First-principles data

According to r2SCAN, BaLa2NbN4 (Cmcm) has a bulk modulus B of 103 GPa. According to r²SCAN+rVV10, C12H18O5 (Pc) has an E_f of -0.36 eV/atom. At the r2SCAN level, Y5Ge3 (P63/mcm) shows an average net Bader charge per Y atom of 1.44 e and an average net Bader charge per Ge atom of -2.27 e. According to MS1, Ag2GeS2Te (Imm2) has a me* of 0.09 m_0. According to r2SCAN, Ba2RhO4 (I41/acd) has a Ba c-axis RMS displacement at 298 K of 0.077 angstrom, an rms displacement of Ba perpendicular to c at 298 K of 0.082 angstrom, a Rh c-axis RMS displacement at 298 K of 0.062 angstrom, an rms displacement of Rh perpendicular to c at 298 K of 0.058 angstrom, an O c-axis RMS displacement at 298 K of 0.103 angstrom and an rms displacement of O perpendicular to c at 298 K of 0.102 angstrom. According to r²SCAN+rVV10, ZnFeAl2Te6 (P1) (remark: the magnetic order is undecided) has a magnetization M of 0.10 μB/atom. According to r2SCAN, Pb2CuUS5 (Cmc21) has a Vzz(Cu) of 4.38 ×10²¹ V/m², a (Vxx − Vyy)/Vzz at the Cu site of 0.88, a modulus of the copper nuclear quadrupole coupling e²Qq/h of 23.3 MHz and a highest Cu NQR frequency of 13.0 MHz. At the PET-OMat-S (machine-learned potential) level, LaIrPt (P-6m2) (remark: without LO-TO splitting) shows a highest Γ-point phonon frequency of 190 cm⁻¹. At the Tersoff (force field) level, BeO (P42/mnm) shows a lowest zone-center optical phonon frequency (negative if imaginary) of 189.5 cm⁻¹. At the HSE06 level, ordered Cs0.5Li0.5CaTcO5 (P4/nmm) shows a theoretical minimum direct band gap of 2.22 eV. According to r²SCAN+rVV10 with HSE06 band edges, a bilayer with gallium germanium telluride on top of gallium selenide has an electron barrier from the bottom layer into the top layer of -0.351 eV. At the r²SCAN+U level, NbVO4 (P2/c) shows a bulk modulus B of 212 GPa. At the r2SCAN level, Ti5Rh6Ga (Immm) shows a Vzz(Ga) of -1.58 ×10²¹ V/m², a (Vxx − Vyy)/Vzz at the Ga site of 0.04, a modulus of the gallium nuclear quadrupole coupling e²Qq/h of 6.52 MHz and a highest Ga NQR frequency of 3.26 MHz. At the HSE06 level, zirconium nitride chloride (R-3m) shows a theoretical single-layer band gap of 2.88 eV. At the r2SCAN level, La2NTeF (I-4m2) shows a maximum longitudinal piezoelectric coefficient e33* of 0.42 C/m2, a longitudinal piezoelectric d constant maximised over direction of 12.6 pC/N, a max. shear d coefficient of 34.1 pC/N, a hydrostatic piezoelectric strain coefficient (magnitude) of 0.0 pC/N, a highest longitudinal piezoelectric coefficient g of 42.9 mV m/N and a square of the maximum thickness-mode electromechanical coupling factor of 0.5 %. At the r2SCAN level, ScPd2ZnAl2 (P-3m1) shows an Al 3p PDOS per atom integrated over occupied states of 2.5 and an occupied Al 3p band center relative to the Fermi level of -3.42 eV. According to r2SCAN, Mg6Au10Zn (P-31m) has a (ρλ)_max (worst transport axis) of 13.8 ×10⁻¹⁶ Ω m². According to r²SCAN, with independent particles, Pr4AsS3 (Pm-3m) has a film k at 365 nm of 0.87 and a film RI at 365 nm of 2.31. At the r2SCAN level, Sr2Al2GeO7 (P21) shows an Al 3p PDOS per atom integrated over occupied states of 0.7, a centroid of the occupied Al 3p PDOS (E_VBM = 0) of -2.98 eV, a Ge 4s PDOS per atom integrated over occupied states of 0.5, a centroid of the occupied Ge 4s PDOS (E_VBM = 0) of -7.11 eV, a Ge 4p PDOS per atom integrated over occupied states of 1.0 and a centroid of the occupied Ge 4p PDOS (E_VBM = 0) of -4.09 eV. According to r2SCAN, Cr5Rh6Ga (Immm) has a plasma energy ħω_p of 2.97 eV, a √⟨v_F²⟩ of 2.48 ×10⁵ m/s, a ρλ of 15.0 ×10⁻¹⁶ Ω m², a lowest free-carrier plasma energy of 2.72 eV, a maximum plasma frequency of 3.18 eV and a ρλ product along the best axis of 12.9 ×10⁻¹⁶ Ω m². At the r²SCAN+rVV10 shifted to the HSE06 gap level, C8H10Br3Cu2NO2 (P-1) shows a theoretical absorption onset relative to the band gap of 0.02 eV, an optical absorption edge at 10 μm⁻¹ (direct transitions only) of 4.12 eV, a direct contribution to the absorption coefficient at 589 nm of 3.9 per μm and an ideal solar cell efficiency for a 0.5 μm thick absorber with direct absorption only of 28.0 %. At the r2SCAN level, Sr2Rh5Zn5 (Pmmm) shows a bulk modulus B of 115 GPa. According to r2SCAN, RbNi2Se3 (R-3m) has an E(VB) − E(VB−1) of 0.00 eV. According to r²SCAN+rVV10, the rhombohedral boron subphosphide (01-12)/tetragonal magnesium silicon arsenide (100) interface has an interfacial work of separation of 2.72 J/m², a minimum distance across the interface d_min of 2.03 angstrom and an interfacial dipole of 0.42 eV. According to r²SCAN+D3(BJ), Au2ClF3 (C2) (+5.4% shear strain between [001] and [010]) has a theoretical direct gap Eg,dir of 0.342 eV. At the r2SCAN level, AuZn3 (Pm-3n) (remark: metallic, and in good metals electrons carry most of the heat) shows a bulk-to-shear modulus ratio of 3.97, a longitudinal speed of sound of 3.80 km s⁻¹, a transverse sound velocity of 1.65 km s⁻¹, a Debye-averaged speed of sound of 1.87 km s⁻¹, a Debye temperature (ΘD) of 225 K and a theoretical minimum κL of 0.65 W m⁻¹ K⁻¹. At the r²SCANh level, Mn6GePo4 (I4/mmm) shows a r2SCANh band gap of 1.12 eV and a difference between the direct and fundamental band gaps (r2SCANh) of 0.17 eV. At the TM level, manganese mononitride (I4/mmm) shows a density of states within about 0.4 eV of the Fermi energy of 0.401 states/eV per atom and a maximum atom-resolved spin moment of 3.208 μ_B. In the lab, MnN (theta-MnN, tetragonally distorted NaCl type, I4/mmm) shows an ordered moment of 3.3 μB (for Mn, 300 K, neutron powder diffraction). At the r2SCAN level, TiCrGaC (P-6m2) shows an abs. cross section per particle volume (small sphere in water, 400–700 nm) of 13 μm²/μm³ and an abs. cross section per particle volume (small sphere in water, 700–1350 nm) of 4.5 μm²/μm³. At the r2SCAN level, Hf2CoGa (P21/m) shows a Vzz(Co) of 5.71 ×10²¹ V/m², a (Vxx − Vyy)/Vzz at the Co site of 0.11, a modulus of the cobalt nuclear quadrupole coupling e²Qq/h of 58.0 MHz, a highest Co NQR frequency of 12.4 MHz, a Vzz(Ga) of 7.96 ×10²¹ V/m² and a (Vxx − Vyy)/Vzz at the Ga site of 0.29. According to r2SCAN, YIrSn (Pnma) has a reflectance dip wavelength of 600 nm and a R_min at the reflectivity dip of 40 %. At the r²SCAN+rVV10 with HSE06 band edges level, an In-on-Mg antisite in MgInAlTe4 (I-4) (in the growth that favours it most) shows a formation energy at the VBM for charge state +1 of -1.11 eV and a formation energy at the VBM for charge state -1 of 2.69 eV.